First-principles data

## EuGe2-type CaSi2(11-20) surface (P-3m1, No. 164), 3.9 Å thick layer
PBE results
density of states within about 0.2 eV of the Fermi level: 0.408 states/eV per atom

## rock-salt TiN (Fm-3m)
revPBE results
density of states within about 0.2 eV of the Fermi level: 0.406 states/eV per atom
mean Fermi velocity: 7.280 10⁵ m/s

## CoTe2, atomically thin sheet, 2L, parallel, top-layer Te over bottom-layer Co
r2SCAN results
density of states within about 0.2 eV of the Fermi level: 0.501 states/eV per atom

## Ti2PBr (P-6m2, No. 187), (0001) biaxial strain, ε = -1%
PBE results
density of states within about 0.2 eV of the Fermi level: 0.556 states/eV per atom
mean Fermi velocity: 2.396 10⁵ m/s
energy relative to the unstrained cell: 2.031 meV/atom
mean in-plane stress, positive in tension: -1.835 GPa

## CuAl5 (P2/m, No. 10), using the AgAl5 cell parameters
r2SCAN results
density of states within about 0.2 eV of the Fermi level: 0.383 states/eV per atom
Drude plasma energy (mean over directions): 9.519 eV
resistivity times mean free path, ρλ (mean over directions): 6.883 10⁻¹⁶ Ω m²

## L21 ScPd2Al
PBEsol results
density of states within about 0.2 eV of the Fermi level: 0.472 states/eV per atom
mean Fermi velocity: 6.359 10⁵ m/s
shear modulus (Hill average): 42.20 GPa
Young's modulus (Hill average): 115.5 GPa
elastic constant C11: 180.7 GPa
elastic constant C12: 128.0 GPa

## rock salt ZrC (Fm-3m, No. 225)
PBEsol results
density of states within about 0.2 eV of the Fermi level: 0.153 states/eV per atom
mean Fermi velocity: 5.635 10⁵ m/s
shear modulus (Hill average): 172.0 GPa
Young's modulus (Hill average): 415.4 GPa
elastic constant C11: 499.8 GPa
elastic constant C12: 105.2 GPa
expt.: shear modulus = 178 GPa (B1, 300 K), Young's modulus = 400 GPa (ceramic, typical value), C11 = 470 GPa (roughly, at room temperature, from phonon dispersion curves), C12 = 98.7 GPa (single crystal, 298 K, carbon-deficient, ZrC0.89 to ZrC0.94)

## hcp Co
PBEsol results
density of states within about 0.2 eV of the Fermi level: 0.840 states/eV per atom
mean Fermi velocity: 3.796 10⁵ m/s
spin polarisation near the Fermi level: -60.96 %
largest spin moment on one atom: 1.561 μB
expt.: ordered moment = 1.71 μB (powder, for Co)